DFT results

We ran PBE+D3(BJ) on zinc-blende CdTe and found that its hole mass (harmonic mean over directions) is 0.147 m_e. As measured, it has a hole mass of 0.72 mₑ (of the heavy hole).
We ran r²SCAN+rVV10 on Cs2PdBr6 (#139) and found that its density is 4.86 g/cm³ and its cohesive energy is 2.78 eV/atom.